Q: What does r2SCAN+rVV10 give for rhombohedral AgGa(SeO₄)₂ (space group R-3, no. 148)?
A: The bulk modulus B0 is 54 GPa.

Task: estimate the r2SCAN+U result for monoclinic CaLaMn₂O₆ (space group P2₁/m, no. 11).
Answer: O 2p PDOS per atom integrated over occupied states 5.0 and occupied O 2p band center relative to the Fermi level -3.62 eV

Task: estimate the PBEsol+DMFT result for rhombohedral LaCoH₆ (space group R-3m, no. 166).
Answer: highest long-lived on-site d-electron moment in the paramagnetic (PM) phase 0.000 Bohr magnetons and max. d-shell μ_inst 1.205 Bohr magnetons

Q: What does HSE06 give for the copper-zinc pair (Cu(Zn)–Znᵢ) in wurtzite zinc(II) oxide (remark: Cu_Zn–Zn_i(+2) has rearranged away from the named sites; shallow levels aren't counted)?
A: The max. stable charge state is 2 e.

Task: estimate the RPBE result for the (0001) surface of BiPd2Te2 (space group P63/mmc).
Answer: E_ads(H) from RPBE 0.64 eV

Q: What does r2SCAN give for tetragonal ScTiRh (space group P4/nmm, no. 129)?
A: The elastic constant C11 is 221 GPa, the elastic constant C12 is 84.4 GPa, the elastic constant C13 is 85.2 GPa, the elastic constant C33 is 165 GPa, the elastic constant C44 is 65.2 GPa and the elastic constant C66 is 57.7 GPa.

Task: estimate the r2SCAN+rVV10 result for a bilayer of CoC₂N₂S₂.
Answer: work of adhesion 0.222 J m-2, shear stiffness Ks 12.1 GPa/nm and vdW gap between facing atomic planes 2.725 Å

Q: What does r2SCAN give for tetragonal WPd₅Au₄ (space group P4/mmm, no. 123)?
A: The elastic constant C11 is 287 GPa, the elastic constant C12 is 120 GPa, the elastic constant C13 is 157 GPa, the elastic constant C33 is 223 GPa, the elastic constant C44 is 68.4 GPa and the elastic constant C66 is 32.2 GPa.

Q: What does HISS give for TiPb (space group Cmcm)?
A: The calculated bandgap energy is 0.00 eV.

Experiment gives Ba2OTe (P4/nmm) a volume of 31.49 Å³/atom (200 K, diffraction).
Task: estimate the PET-OMAD-S (machine-learned potential) result for tetragonal Ba₂OTe (space group P4/nmm, no. 129).
Answer: average volume per atom 31.3 Å³ per atom

Task: estimate the HSE06 result for a random alloy of Cu2.25Ag0.75PSe4 (space group Pmn21).
Answer: conduction band edge near k = (0, 0, 0.37) relative to the VBM 1.27 eV

Q: What does r2SCAN give for monoclinic LaYCo₂Sn₂C (space group Cm, no. 8)?
A: The La 5d contribution to N(EF) in states per eV per La atom is 0.54, the La 4f contribution to N(EF) in states per eV per La atom is 0.070, the Y 4d contribution to N(EF) in states per eV per Y atom is 0.52, the Co 3d contribution to N(EF) in states per eV per Co atom is 0.82, the Sn 5s contribution to N(EF) in states per eV per Sn atom is 0.019 and the Sn 5p contribution to N(EF) in states per eV per Sn atom is 0.29.

Q: What does r2SCAN+U shifted to the HSE06 gap give for triclinic NaTi₄O₈ (space group P-1, no. 2)?
A: The calculated E_onset − Eg is 0.03 eV, the E_onset (direct absorption, α = 10/μm) is 1.19 eV, the direct absorption coefficient at 589 nm is 9.9 per μm and the limiting efficiency of a 0.5-micrometre-thick solar cell based on the direct absorption spectrum is 30.2 %.

Q: What does r2SCAN give for tetragonal CaPd₄P₂ (space group P4₂/mnm, no. 136)?
A: The minimum palladium–phosphorus bond distance d_min is 2.44 Å and the minimum calcium–phosphorus bond distance d_min is 2.99 Å.

Q: What does r2SCAN give for orthorhombic Na₂ZnGe (space group Cmcm, no. 63)?
A: The calculated bandgap energy is 0.00 eV.

Q: What does r2SCAN give for MgCu2Zn10 (space group Fmmm)?
A: The magnesium electric field gradient (Vzz) is -0.36 ×10²¹ V/m², the asymmetry parameter η of the Mg EFG tensor is 0.48, the unsigned quadrupole coupling constant (QCC) of Mg is 1.71 MHz, the highest ν_NQR(Mg) is 0.492 MHz, the copper electric field gradient (Vzz) is -2.46 ×10²¹ V/m² and the asymmetry parameter η of the Cu EFG tensor is 0.68.

Q: What does HSE06 give for tetragonal MnInAlSe₄ (space group I-4, no. 82)?
A: The calculated bandgap energy is 2.58 eV.

Q: What does r2SCAN give for a hexagonal BaAuSi(11-22) slab (space group P-6m2, no. 187)?
A: The surface energy σ is 0.69 J m-2.

Task: estimate the r2SCAN+U result for hexagonal SrFe₃Cr₉O₁₉ (space group P6₃/mmc, no. 194).
Answer: Fe 3d PDOS per atom integrated over occupied states 5.7, band center ε_3d − E_VBM of occupied Fe states -6.81 eV, Cr 3d PDOS per atom integrated over occupied states 4.1, band center ε_3d − E_VBM of occupied Cr states -2.99 eV, O 2p PDOS per atom integrated over occupied states 5.1 and band center ε_2p − E_VBM of occupied O states -4.40 eV

Q: What does r2SCAN+U give for monoclinic NiP₅O₁₄ (space group P2₁/c, no. 14)?
A: The nickel electric field gradient (Vzz) is -2.16 ×10²¹ V/m², the asymmetry parameter η of the Ni EFG tensor is 0.15, the unsigned quadrupole coupling constant (QCC) of Ni is 8.45 MHz and the highest ν_NQR(Ni) is 4.24 MHz.

Task: estimate the r2SCAN result for Gd2MnCo2 (space group Immm).
Answer: softest optical mode frequency at q = 0 (negative if unstable) 96.72 cm-1

Q: What does r2SCAN give for NiIr3 (space group Pmmm)?
A: The Ir–Ir nearest-neighbor distance is 2.59 Å and the minimum nickel–iridium bond distance d_min is 2.64 Å.

Q: What does r2SCAN+rVV10 give for Ca8Sb5Te (space group I-4)?
A: The Bader volume averaged over Ca sites is 15.3 Å^3, the Bader volume averaged over Sb sites is 49.8 Å^3 and the Bader volume averaged over Te sites is 47.7 Å^3.

Q: What does N12-SX give for K2TiO3 (space group Cmcm)?
A: The calculated max. energy gap near EF is 5.279 eV and the calculated energy gap between occupied and unoccupied states is 5.279 eV.